Electron affinity
- yttrium (Y): 0.31 eV
- zirconium (Zr): 0.43 eV
- niobium (Nb): 0.92 eV
- molybdenum (Mo): 0.75 eV
- ruthenium (Ru): 1.05 eV
- rhodium (Rh): 1.14 eV